Simulation summary

[r2SCAN meta-GGA] PtGeS in Pca2_1, no. 29: mp* (large electron polaron) = 0.250 m_0, Fröhlich polaron mass for holes = 0.429 m_0, Fröhlich αe = 0.16, binding energy of the large electron polaron = 4.8 meV, hole Fröhlich coupling constant α = 0.22, hole Fröhlich polaron binding energy E_pol = 6.6 meV
[DFT-LDA] Ni12AlGaSi2 in I4/mmm, no. 139: ρ_calc = 8.607 g/cc, average nearest-neighbor distance = 2.411 Å, lattice constant a = 4.894 Å, c-axis lattice parameter = 13.81 Å, mean Ga–neighbor distance (12 nearest neighbors) = 2.469 Å, mean Al–neighbor distance (12 nearest neighbors) = 2.469 Å
[r2SCAN+rVV10] LiSrGaH6 in P-31c, no. 163: E_form = -0.26 eV atom⁻¹
[r2SCAN meta-GGA] YCr2Si2C in P4/mmm, no spin: ρ_calc = 5.36 g/cc, cohesive energy (E_coh) = 5.07 eV atom⁻¹, DOS(EF) = 0.66 per eV per atom
[r2SCAN, of the electrons alone, at long wavelengths] LuAlO3 in R3c: refractive index = 1.966, birefringence = 0.040; vs expt.: LuAlO3 (Pnma): refractive index 1.94 (single crystal, at 365 nm, Ce-activated)
[HSE06 hybrid DFT] Cd2Mn3O8 in R-3m, no. 166: theoretical smallest valence-to-conduction band separation at the same k-point = 3.11 eV
[r2SCAN+rVV10] La5Ge3 in P6_3/mcm, no. 193: average volume per atom = 30.2 Å³/atom
[r2SCAN+U] Fe3F8 in Cmmm, no. 65 (remark: the magnetic order is undecided): maximum local moment m_max = 4.02 Bohr magnetons, saturation magnetization = 0.00 T, min(E_non-FM) − EFM = -36 meV per magnetic atom
[PBEsol] Si: silicon with 1 B and 3 N added, and 3 Si removed, structure acd7cf: energy difference ΔE with respect to the starting configuration = -0.63 eV
[HSE06 hybrid DFT] RbCuF4 in I4/mcm, no. 140: maximum local moment m_max = 1.27 Bohr magnetons, saturation magnetization = 0.00 T, min(E_non-FM) − EFM = -149 meV per magnetic atom
[rev-vdW-DF2] GeBiInTe4 in R3m, no. 160, nanosheet, 1 layer: cleavage energy Ecl = 0.35 J m⁻²
[DFT (PBEsol)] HfZrTi2N4 in I-4m2, Mo substituting for Ti (site 1 of 2), 1 in 8: substitution energy E_sub = 2.92 eV
[r2SCAN+rVV10] Cs3TaSe5 in P63/m: ρ_calc = 5.33 g/cc, energy above the convex hull of competing phases = 74 meV atom⁻¹, cohesive energy (E_coh) = 3.86 eV atom⁻¹, DOS(EF) = 0.46 per eV per atom
[a calculation of effective masses (r2SCAN on HSE06's structure, without spin-orbit coupling)] HgWO4 in I41/amd: hole effective mass in the lightest direction = 1.86 m_0, hole effective mass in the heaviest direction = 1.94 m_0, energy separation to the next band at the valence band maximum = 0.18 eV, smallest splitting between the lowest and next conduction bands near the conduction band minimum = 0.73 eV, smallest separation ΔE_min to the next band for near-edge hole states = 0.07 eV
[r2SCAN meta-GGA] CuScSe2 in P3m1, no. 156: magnetization M = 0.00 μ_B/atom
[PET-OMAD-S (machine-learned potential)] wurtzite boron nitride, -3% biaxial strain in the (10-10) plane (remark: without LO-TO splitting): top zone-centre optical mode = 1165 cm^-1; vs expt.: unstrained BN (hexagonal, P63/mmc): highest zone-centre phonon 1370 cm⁻¹ (Lorentz oscillator parameters from literature infrared data)
[DFT-LDA] wurtzite cadmium(II) selenide in P6_3mc, no. 186: theoretical smallest valence-to-conduction band gap at the same k-point = 0.420 eV; vs expt.: band gap 1.74 eV (α, 298 K)
[revPBE] Ca2N in R-3m: lowest optical phonon frequency at Γ (imaginary shown as negative) = 166.6 cm^-1
[r2SCAN meta-GGA] Ba3TeO4Cl2 in Amm2: E_form = -2.53 eV atom⁻¹
[PET-OMAD-S (machine-learned potential)] Ga2AlP2As in I-4m2 (remark: without LO-TO splitting): top zone-centre optical mode = 427 cm^-1
[r2SCAN meta-GGA] EuCd2P2 in P-3m1, no. 164: relative area of the {0001} form in the equilibrium morphology = 18 %
[r2SCAN meta-GGA] Mo3TiN4 in Pm-3m, no. 221: lowest optical phonon frequency at Γ (imaginary shown as negative) = -352.5 cm^-1
[r2SCAN+rVV10] Na2LiGa3I12 in I-4, no. 82: ρ_calc = 3.94 g/cc, energy above the convex hull of competing phases = 33 meV atom⁻¹, cohesive energy (E_coh) = 2.52 eV atom⁻¹
[r2SCAN+U] high-temperature tetragonal La2NiO4: ρ_calc = 7.04 g/cc, energy above the convex hull of competing phases = 16 meV atom⁻¹; vs expt.: La2NiO4 (Fmmm): density 7.02 g/cm³ (powder, 298 K, from literature cell parameters, X-ray density)